Compound	Space group	Case	Theory	Remark	Result	experimental value
cubic TiN(100) on top of orthorhombic Ca₂Ge(100)	-	-	r2SCAN+rVV10	-	shortest distance across 2.45 Å; interface dipole 0.375 eV	-
Al4 Se7 Sn1	Pc, No. 7	Fe_Al, site 2a at 0.5 0.07 0.0, in the growth that favours it most	r2SCAN+rVV10 with HSE06 band edges	further charges may be stable	formation energy with Fermi level at valence band top (charge 0) 0.57 eV; formation energy with Fermi level at valence band top (charge -1) 1.95 eV; formation energy with Fermi level at valence band top (charge -2) 4.76 eV; formation energy with Fermi level at valence band top (charge -3) 8.14 eV	-
delafossite AgInO2	R-3m	+1.2% uniaxial strain along [1-100]	LDA	without LO-TO splitting	highest zone-center phonon 624 cm-1	unstrained AgInO2 (3-layer polytype, R-3m): highest zone-centre phonon 614 cm⁻¹ (powder, Raman)
alpha-LiAlH₄ (10-2) surface	-	-	r2SCAN	-	surface energy 0.22 J/m2	-
ordered Nb₂.₅Ta₀.₅Ir	P-4m2, No. 115	-	LDA	doubtful: it includes the strain energy of another functional's geometry	formation energy -0.41 eV/atom	-
Ru2RhNiAl4	Pmm2	-	r2SCAN	-	electron-phonon coupling constant λ 0.098; electrons' mean free path at 300 K 35.54 nm	-
C₁₆H₂₄Br₄N₂Zn	P1, No. 1	-	HSE06	-	computed band gap 4.17 eV	-
Pt2 Se2 Y7	Imm2, No. 44	-	r2SCAN	-	electrons per atom (filled shells, Y 4d) 2.0; band centre from the Fermi level (filled shells, Y 4d) -2.08 eV; electrons per atom (filled shells, Pt 5d) 8.9; band centre from the Fermi level (filled shells, Pt 5d) -3.74 eV; electrons per atom (filled shells, Se 4p) 4.7; band centre from the Fermi level (filled shells, Se 4p) -4.66 eV	-
Ag1 Cl6 Rb1 Th1	P-31c, No. 163	-	r2SCAN+rVV10	-	energy above hull 67 meV/atom; cohesive energy 4.09 eV/atom; density 3.52 g/cm³; formation energy with spin-orbit coupling -2.068 eV/atom	-
Ca2Al(OH)6Br·2H2O	P-1	-	r2SCAN+rVV10	-	mean Bader charge (Ca) 1.63 e; mean Bader charge (Al) 2.60 e; mean Bader charge (O) -1.36 e; mean Bader charge (H) 0.58 e; mean Bader charge (Br) -0.72 e	-
La5 Rh1 Zn2	Pbam, No. 55	-	r2SCAN	-	unscreened plasma energy of free electrons 2.11 eV; least unscreened plasma energy over polarisations 1.69 eV; lowest plasmon 11.18 eV; plasmonic quality −ε1/ε2 at 633 nm 0.31; sunlight absorbed by an opaque piece 39 %; daylight through a 10 nm film 24 %	-
Al1 Nb2 Sb3	P-4m2, No. 115	-	r2SCAN	-	quadrupole coupling size (Al) 11.5 MHz; highest NQR line (Al) 3.45 MHz	-
Ni2 Sb1 Sn1 Ti2	I-42d, No. 122	at 600 K	r2SCAN	metallic, and in good metals electrons carry most of the heat; the lattice part leaves out scattering by electrons, so may be too high	lattice thermal conductivity (a) 6.0 W/(m K); lattice thermal conductivity (b) 6.0 W/(m K); lattice thermal conductivity (c) 5.9 W/(m K)	-
O3 Ra1 Ti1	Pm-3m, No. 221	-	r2SCAN	-	electron effective mass 0.76 m_e	-
Hf2ON2	P1	O vacancy, site 1a at 0.56 0.03 0.78	r2SCAN with HSE06 band edges	further charges may be stable	transition level above valence band (+2/+1) 1.63 eV; transition level below conduction band (+2/+1) 1.52 eV; transition level above valence band (+1/0) 2.12 eV; transition level below conduction band (+1/0) 1.04 eV	-
Cmcm TiSi2(001) on P21/c HfO2(10-1)	-	-	r2SCAN+rVV10	-	shortest distance across 1.72 Å; interface dipole 0.944 eV	-
As3 Ba3 Sn1	Pnma, No. 62	-	r2SCAN+rVV10	-	field gradient Vzz (Sn) -9.12 ×10²¹ V/m²; field gradient's asymmetry (Sn) 0.33	-
Al2 C3 Hf2	C2/m, No. 12	-	SG4	doubtful: it includes the strain energy of another functional's geometry	formation energy -0.40 eV/atom	-
In1 Te4 Tl2 U1	P2/m, No. 10	-	r2SCAN+rVV10	-	magnetic moment 0.00 μB/atom	-
orthorhombic SrCO₃(001) on top of tetragonal Ba₂PbO₄(112)	-	-	r2SCAN+rVV10	-	work of separation 0.87 J/m²; shortest distance across 2.37 Å; interface dipole -1.33 eV	-
In3 Nb1 S6	Imm2, No. 44	-	r2SCAN+rVV10	-	magnetic moment 0.00 μB/atom	-
TlAlO3	Pnma	temperature: 300, bands: hse06, carriers: electrons, doping: 19	strained cells' levels (r2SCAN, without spin-orbit coupling)	-	electrons' deformation potential 3.6 eV	-
PrBO3	Pnma	self-trapped electron	r2SCAN	-	trapping energy 0.69 eV; level below conduction band 3.31 eV; distortion energy 2.62 eV; hopping barrier 0.69 eV	-
B1 KH	-	self-trapped hole	r2SCAN	-	trapping energy 0.85 eV; level above valence band 3.92 eV; distortion energy 3.07 eV	-
Sc(0001)/β-YF3-type YF₃(010)	-	-	r2SCAN+rVV10 with HSE06 band edges	-	electron barrier 2.70 eV	-
Sm3Sb5O12	I-43m	-	r2SCAN	signs depend on the cell's orientation	piezoelectric stress coefficient (e14) 0.27 C/m²	-
Pd1 Pt1 Zn4	C2/m, No. 12	-	PBEsol	-	density of states within about 0.2 eV of the Fermi level 0.280 states/eV per atom; shear modulus (Hill average) 49.23 GPa; Young's modulus (Hill average) 133.4 GPa; Poisson's ratio (Hill average) 0.355; longitudinal speed of sound in a polycrystal 4.410 km/s; transverse speed of sound in a polycrystal 2.089 km/s	-
Cu1 S3 Sn1 Tb1	P2₁/m, No. 11	-	HSE06	4f levels left out	computed least direct gap 2.22 eV; computed band gap with spin-orbit coupling 1.99 eV; computed least direct gap with spin-orbit coupling 2.20 eV	-
ZnCr2Se4	Fd-3m	on the r2SCAN structure	r2SCANh	-	computed band gap 1.28 eV	optical gap 1.3 eV (spinel, 298 K)
cubic Pb(110) on top of monoclinic As₂Se₃(010)	-	-	r2SCAN+rVV10	-	shortest distance across 3.13 Å; interface dipole -0.556 eV	-
Mn5 Ti3 V4 Zr4	I4mm, No. 107	-	PBEsol	-	volume 14.6 Å³/atom	-
alpha-CdCrO₄	-	-	r2SCAN+rVV10	-	density 4.52 g/cm³; energy above competing phases -97 meV/atom; cohesive energy 4.46 eV/atom	density 4.5 g/cm³ (orthorhombic, 298 K)